B1 Sc9 (P-3m1) by DFT (r2SCAN) (remark: the magnetic order is undecided) → net moment 0.54 μB per atom
zircon (ZrSiO4) by hybrid DFT (HSE06) → theoretical band gap 6.45 eV [experiment: band gap 7.1 eV (estimate from synchrotron-excited luminescence spectra)]
Pd2AuSe3 (P-3m1) by DFT (r2SCAN) → plasma frequency 2.98 eV, rms Fermi velocity 5.00 ×10⁵ m/s, resistivity times mean free path 30.9 ×10⁻¹⁶ Ω m², lowest plasma frequency 2.21 eV, highest plasma frequency 3.30 eV, resistivity times mean free path along best axis 26.6 ×10⁻¹⁶ Ω m²
Ca2 Ge1 S4 (Pnma), hole-type charge carriers by r2SCAN + SOC → Seebeck coefficient at 600 K (doping 1e+18 per cm³) 734 μV/K, Seebeck coefficient at 600 K (doping 1e+19 per cm³) 536 μV/K, Seebeck coefficient at 600 K (doping 1e+20 per cm³) 338 μV/K, Seebeck coefficient at 600 K (doping 1e+21 per cm³) 143 μV/K
Hf2 N2 O1 (P1), H interstitial by r2SCAN with HSE06 band edges → transition level above valence band (+1/-1) 2.11 eV, transition level below conduction band (+1/-1) 1.06 eV
Fe1 Li4 N2 (Immm) by DFT (r2SCAN) (remark: doubtful: this method may have relaxed the cell to another structure than the given one) → volume 12.4 Å³ per atom
Cs2 Np1 O6 Pt1 (I4/mmm) by r2SCAN shifted to the HSE06 gap → theoretical onset above band gap 0.48 eV, onset of direct absorption at 10 per μm 2.24 eV, direct absorption at 589 nm 4.3 per μm, efficiency of an ideal solar cell 0.5 μm thick by direct absorption 17.1 %
As1 Cs1 Po2 (R-3m) by r2SCAN+rVV10 → hole mass (in the ab plane) 0.53 m_e, hole mass (along c) 3.2 m_e
BaEu2PtO5 (P-4b2) by DFT (r2SCAN) → electrons per atom (filled shells, Ba 5p) 5.9, band centre from the Fermi level (filled shells, Ba 5p) -12.02 eV, electrons per atom (filled shells, Eu 5d) 1.2, band centre from the Fermi level (filled shells, Eu 5d) -3.39 eV, electrons per atom (filled shells, Eu 4f) 6.3, band centre from the Fermi level (filled shells, Eu 4f) -1.04 eV
8H-SiC, B substitutional on C, 2b site (1/3, 2/3, 0.22), under the growth conditions most favorable for the defect by r2SCAN with HSE06 band edges → formation energy with Fermi level at valence band top (charge +1) 1.66 eV, formation energy with Fermi level at valence band top (charge 0) 2.04 eV, formation energy with Fermi level at valence band top (charge -1) 2.94 eV
Ag1 Rh1 Zn2 (P4/mmm) by DFT (r2SCAN) → colour CIELAB (L*) 81, colour CIELAB (a*) -2, colour CIELAB (b*) 8, colour CIELAB (C*) 8
ordered Sr0.5Ca0.5S3 (C2), hole-type charge carriers by HSE06 + SOC → Seebeck coefficient at 300 K (doping 1e+18 per cm³) 460 μV/K, Seebeck coefficient at 300 K (doping 1e+19 per cm³) 266 μV/K, Seebeck coefficient at 300 K (doping 1e+20 per cm³) 101 μV/K, Seebeck coefficient at 300 K (doping 1e+21 per cm³) 26 μV/K
Ag2 Ca1 Zn2 (I4/mmm) by PET-OMat-S (machine-learned potential) → lowest optical phonon at the zone centre (negative if imaginary) 62.35 cm⁻¹
As1 N1 V2 (P6_3/mmc) by OFR2 (remark: doubtful: it includes the strain energy of another functional's geometry) → energy of formation -0.88 eV per atom
Ga2 Ge1 Na2 O6 (C2/m), Na monovacancy by DD-RSH-CAM (remark: further charges may be stable) → transition level above valence band (0/-1) 2.14 eV, transition level below conduction band (0/-1) 5.04 eV
wurtzite-stannite Cu2ZnGeS4 (Pmn2_1), F substitutional on S, 2a site at (0, 0.34, 0.87) by r2SCAN with HSE06 band edges → transition level above valence band (+1/-1) 0.85 eV, transition level below conduction band (+1/-1) 0.92 eV